First-principles data

Compound & Symmetry & System & Method & Cell volume per atom [A^3/atom] & experiment \\
\hline
rhombohedral SnP₂S₆ & R3, no. 146 & - & r²SCAN+rVV10 & 22.6 & - \\
rhombohedral Cs₄HgP₂ & R3̄m, no. 166 & - & DFT-LDA & 40.7 & - \\
orthorhombic Sn₃PbSi₂ & Imm2, no. 44 & ε_biax = +2.4% in the (100) plane & BEEF-vdW & 33.3 & - \\
triclinic CrReO₄ & P1̄, no. 2 & - & r²SCAN+U & 10.2 & CrReO4 (C2/m): volume 10.23 Å³/atom (diffraction) \\
LaV2CoIr & Cmcm & - & r²SCAN+rVV10 & 17.4 & - \\
tetragonal CoIn₂ & P4/mmm, no. 123 & - & r2SCAN meta-GGA & 19.2 & CoIn2 (Fddd): volume 18.46 Å³/atom (diffraction) \\
MnFeGaO4 & Imma & - & r²SCAN+U & 10.9 & - \\
monoclinic Rb₃AcU₂Se₆ & C2/m, no. 12 & - & r²SCAN+rVV10 & 33.6 & - \\